{"compound": "N₃TiVZr", "space_group": "I4mm", "method": "PBEsol", "V/N [Å³ per atom]": 10}
{"compound": "NbO₄Tl₃", "space_group": "Imm2", "method": "HSE06", "V/N [Å³ per atom]": 23}
{"compound": "rock-salt AsSn", "method": "PET-MAD-S 1.6 (machine-learned potential)", "V/N [Å³ per atom]": 24}
{"compound": "LaCo3Ni2", "space_group": "P6/mmm", "method": "r2SCAN+rVV10", "V/N [Å³ per atom]": 14}
{"compound": "Al₂Cu₃LaO₆", "space_group": "C2/m", "method": "PBEsol", "V/N [Å³ per atom]": 12}
{"compound": "SrMgTiO4", "space_group": "P4/nbm", "method": "r2SCAN", "V/N [Å³ per atom]": 16}
{"compound": "zinc-blende AlAs", "space_group": "F-43m", "system": "at 0.5 GPa", "method": "GFN1-xTB (tight binding)", "V/N [Å³ per atom]": 22, "measured": "AlAs (F-43m) at ambient pressure: volume = 22.67 Å³/atom (diffraction)"}
{"compound": "F₆O₂RuV", "space_group": "P2₁", "method": "r2SCAN+U", "V/N [Å³ per atom]": 13}